First-principles data

formula  symmetry  case  measured  method  result
Sr(HF2)2  P4/mmm  -  -  DFT (r2SCAN)  computed band-gap energy 7.80 eV
KTh2Nb3O12  C2/c  -  -  hybrid DFT (HSE06)  computed band-gap energy 5.22 eV
NaCu<sub>3</sub>Se<sub>2</sub>  R3m  -  -  hybrid DFT (HSE06)  volume 18.7 Å3/atom
K<sub>2</sub>FeCl<sub>6</sub>  Fm-3m  -  -  DFT (PBE)  density 2.41 g/cm^3; E<sub>compound</sub> − E<sub>competing</sub> phases 21 meV/atom; cohesive energy of the solid 2.97 eV per atom; total DOS at the Fermi energy 0.39 per eV per atom
B1 NbC  -  at: L  zone-centre TO phonon = 567 cm⁻¹ (zone-centre optical mode, TO and LO not distinguished)  r2SCAN, harmonic  lowest zone-centre optical mode frequency calculated with r2SCAN (negative if imaginary) 512 cm^-1; highest optical phonon frequency at the Gamma point calculated with r2SCAN without LO/TO splitting 512 cm^-1; ω<sub>min</sub> at cell-doubling q-points (r2SCAN, negative if imaginary) 87 cm^-1; phonon ω<sub>min</sub> (r2SCAN, negative if imaginary, else 0) 0 cm^-1; maximum phonon wavenumber at the r2SCAN level 649 cm^-1; first moment of the normalized r2SCAN phonon density of states 376 cm^-1
Co<sub>6</sub>H  R-3m  -  -  DFT (r2SCAN)  density 8.84 g/cm^3; cohesive energy of the solid 4.34 eV per atom; total DOS at the Fermi energy 0.753 per eV per atom
TaVMoP3  P3m1  on the lattice of TaNbMoP3  -  DFT (PBEsol)  computed band-gap energy 0.00 eV
TiP-type ZrAs  -  -  volume = 20.16 Å³/atom (diffraction)  PET-MAD-S 1.6 (machine-learned potential)  volume 20.6 Å3/atom